Cs2V2O(PO4)2 (P-1, No. 2) / r2SCAN+U / cell volume per atom: 17.5 Å³ per atom
In4Al3NP6 (R3m, No. 160) / HISS / cell volume per atom: 21.6 Å³ per atom
TaC2 (P6/mmm, No. 191) / MS1 / cell volume per atom: 9.2 Å³ per atom
SnGe (F-43m), -2.25% biaxial strain in the (110) plane / GFN1-xTB (tight binding) / cell volume per atom: 27.7 Å³ per atom
AuZn2AlTe4 (I-42m, No. 121) / DFT-r2SCAN / cell volume per atom: 29.3 Å³ per atom
CsNa2Sb (Fm-3m) / DFT-HSE06 / cell volume per atom: 32.8 Å³ per atom
Cr5Si3B (P63/mcm, No. 193) / DFT-r2SCAN / cell volume per atom: 11.1 Å³ per atom
UIr2Zn20 (Fd-3m, No. 227) / DFT-r2SCAN / cell volume per atom: 15.2 Å³ per atom
MnIr2 (Cmmm), +2.4% uniaxial strain along [010] / DFT-r2SCAN / cell volume per atom: 14.0 Å³ per atom
VW2CN2 (C2, No. 5), pressure: 10 GPa / DFT-r2SCAN / cell volume per atom: 9.5 Å³ per atom
PtCuAl2 (P-6m2, No. 187) / r2SCAN+rVV10 / cell volume per atom: 14.2 Å³ per atom
rubidium tetrachlorocadmate (I4/mmm, No. 139) / DFT-r2SCAN / cell volume per atom: 31.6 Å³ per atom
CaAu2Ge (Cmcm, No. 63) / DFT-r2SCAN / cell volume per atom: 20.2 Å³ per atom
TiSnSe4 (P2221, No. 17) / SOGGA / cell volume per atom: 27.2 Å³ per atom
WBe3 (P-3m1, No. 164) / DFT-r2SCAN / cell volume per atom: 9.9 Å³ per atom
CdBe2S2Se (C222, No. 21) / DFT-PBEsol / cell volume per atom: 16.6 Å³ per atom
SrAgZn (Imm2, No. 44) / PET-OMAD-S (machine-learned potential) / cell volume per atom: 23.6 Å³ per atom
InAl3SbAs3 (P1) / PET-OMat-S (machine-learned potential) / cell volume per atom: 26.5 Å³ per atom
LaAuTe (Pnma, No. 62) / DFT-PBEsol / cell volume per atom: 27.9 Å³ per atom
C4H9NO2S (P-1, No. 2) / r2SCAN+rVV10 / cell volume per atom: 8.4 Å³ per atom; vs measured: volume = 8.84 Å³/atom (215 K, diffraction)
TlHgO(PO4) (C2/c, No. 15) / DFT-r2SCAN / cell volume per atom: 13.9 Å³ per atom
Cs2Se3 (Cmc21) / r2SCAN+rVV10 / cell volume per atom: 37.0 Å³ per atom; vs measured: volume = 37.86 Å³/atom (diffraction)
Zr5Pt (Cmmm, No. 65) / DFT-r2SCAN / cell volume per atom: 21.3 Å³ per atom
Tm5Co4Ge10 (P4/mbm) / DFT-r2SCAN / cell volume per atom: 17.2 Å³ per atom
MgFeSn2O6 (P1, No. 1) / r2SCAN+U / cell volume per atom: 11.5 Å³ per atom
Sr2ZrSnO6 (Fm-3m, No. 225) / DFT-r2SCAN / cell volume per atom: 13.8 Å³ per atom
TbBi2O4Br (P4/mmm, No. 123) / DFT-r2SCAN / cell volume per atom: 17.5 Å³ per atom; vs measured: volume = 17.27 Å³/atom (diffraction)
In3GaAs3Sb (Pm, No. 6), under uniaxial strain of +0.75% in the [001] direction / DFT-HSE06 / cell volume per atom: 28.8 Å³ per atom
Na2MnAlS4 (I-4, No. 82) / DFT-r2SCAN / cell volume per atom: 21.6 Å³ per atom
PdTeSe (P3m1, No. 156), m/n superlattice, m = 3, n = 3 / rVV10 / cell volume per atom: 23.5 Å³ per atom
InHf3N5 (C2/m, No. 12) / DFT-r2SCAN / cell volume per atom: 13.1 Å³ per atom
aluminum arsenate (P2/c, No. 13) / DFT-r2SCAN / cell volume per atom: 8.8 Å³ per atom; vs measured: AlAsO4 (P3121): volume = 13.61 Å³/atom (173 K, diffraction)